Task: estimate the HSE06 result for a F-on-O substitution in CaAs2O6 [P-31m] (remark: further charges may be stable).
Answer: transition level (1+/1−) above Ev 4.54 eV and transition level (1+/1−) below Ec 1.17 eV

Q: What does WC give for MgCd2O3 [Immm]?
A: The formation enthalpy is -1.70 eV/atom.

Task: estimate the HSE06 result for CsTlFe2O4 [P1].
Answer: computed lowest direct bandgap 3.54 eV

Q: What does r2SCAN give for Sc2OsGa [P4/mmm]?
A: The N(EF) with SOC is 0.33 per eV per atom.

Task: estimate the rVV10 result for a two-dimensional crystal of 1T-CoSe2 (3L).
Answer: cleavage energy 0.79 J m-2

Task: estimate the r²SCAN+U result for Sr2La6Cu3TiO16 [Cmmm].
Answer: Ti quadrupolar coupling magnitude 34.9 MHz and max. NQR freq. (Ti) 7.47 MHz

Task: estimate the r2SCAN result for NaFeTiTe3 [P-1].
Answer: electron effective mass in a direction tilted 3 degrees from the a axis 0.86 m0, electron effective mass at 3° from the b axis 2.1 m0 and conduction-band effective mass at 2° from the normal to the (001) plane 16 m0

Task: estimate the r²SCAN+rVV10 result for C5H5Br3GaN [P21/c].
Answer: number of electrons in occupied 2p states per N atom 3.5, normalized first moment of the occupied N 2p projected density of states about the VBM -4.84 eV, number of electrons in occupied 1s states per H atom 0.7, normalized first moment of the occupied H 1s projected density of states about the VBM -5.36 eV, number of electrons in occupied 4s states per Ga atom 0.9 and normalized first moment of the occupied Ga 4s projected density of states about the VBM -6.85 eV

Q: What does r²SCAN+rVV10 give for Tl2NbBr2Cl4 [C2/m]?
A: The ⟨μ_spin(Nb)⟩ including induced moments is 1 μB.

Task: estimate the r²SCAN with HSE06 band edges result for a native O interstitial in alpha-Mg2GeO4.
Answer: number of unpaired electrons (q = +2) 0.00, number of unpaired electrons (q = +1) 1, number of unpaired electrons (q = 0) 0.00 and number of unpaired electrons (q = -2) 0.00

Q: What does r2SCAN give for VMo2Si [Ama2]?
A: The CIELAB lightness L* is 82, the a* coordinate in CIELAB color space is 0.00, the yellowness (b*) is 2 and the chroma C* is 2.

Task: estimate the r²SCAN with spin–orbit coupling result for C14H16O5 [P-1].
Answer: spin splitting of the valence band 0.00 meV, valence-band linear Rashba/Dresselhaus spin-splitting coefficient 0.00 eV Å, energy separation of the spin-split conduction bands 0.00 meV and linear spin-splitting coefficient of the conduction band 0.00 eV Å

Q: What does r²SCAN+rVV10 give for C30H22Co2N4O10 [P-1]?
A: The E_above_hull is 193 meV/atom, the cohesion energy is 5.32 eV/atom and the D_calc is 1.96 g/cm3.

Task: estimate the r2SCAN result for eulytine (Bi4Si3O12).
Answer: principal EFG component Vzz at the O site 6.65 ×10²¹ V/m², η of the EFG at O 0.76, O quadrupolar coupling magnitude 4.11 MHz and max. NQR freq. (O) 1.13 MHz

Task: estimate the r2SCAN result for HfNbC [Pmn21].
Answer: Nb quadrupolar coupling magnitude 102 MHz, max. NQR freq. (Nb) 15.9 MHz, principal EFG component Vzz at the C site 0.46 ×10²¹ V/m² and η of the EFG at C 0.27

Task: estimate the r2SCAN result for Y3PtGa5 [P-62m].
Answer: reflectance at 450 nm 56 %, reflectance at 550 nm 55 %, reflectance at 633 nm 56 % and reflectance at 650 nm 55 %

Task: estimate the r²SCAN+U result for NiCoSnF6 [P312].
Answer: E_above_hull 57 meV/atom, D_calc 4.63 g/cm3 and heat of formation with spin-orbit effects included -2.302 eV/atom

Q: What does PBEsol give for AgInSe2 (010) [Pna21] (4.3 Å thick layer)?
A: The surface ionization energy is 5.54 eV.

Task: estimate the BLYP result for a neutral Zn-site vacancy in Cr2ZnC [P63/mmc] (32-atom supercell, elemental reference states) (remark: doubtful: it includes the strain energy of another functional's geometry).
Answer: ΔEf 2.09 eV

Q: What does HSE06 with spin–orbit coupling give for holes in the valence band of HgCd3S4 [Pmn21]?
A: The Seebeck coefficient S at T = 300 K and doping concentration 1e+18 cm⁻³ is 560 uV/K, the Seebeck coefficient S at T = 300 K and doping concentration 1e+19 cm⁻³ is 363 uV/K, the Seebeck coefficient S at T = 300 K and doping concentration 1e+20 cm⁻³ is 182 uV/K and the Seebeck coefficient S at T = 300 K and doping concentration 1e+21 cm⁻³ is 63 uV/K.

Q: What does optB88-vdW give for fluorite CdF2 [Fm-3m]?
A: The formation enthalpy is -2.41 eV/atom.
Measurements on it find a formation enthalpy of -700 kJ/mol (298 K, thermochemical tables).

Task: estimate the HSE06 result for GaAlS2Se (010) [Cm] (11.2 Å thick layer).
Answer: computed direct gap Eg,dir 2.919 eV

Task: estimate the r2SCAN result for C17H19Co [P21].
Answer: non-SOC r2SCAN band gap 2.45 eV

Task: estimate the r2SCAN result for Mg2Ta2FeCoIr2 [P-4m2].
Answer: unscreened intraband plasma energy 3.38 eV, lowest bare plasma energy over all polarisations 3.12 eV, lowest plasmon frequency 16.31 eV, solar absorptance of an opaque sample 49 %, daylight transmittance of a 10 nm film 22 % and energy width ΔE of the hyperbolic window 0.00 eV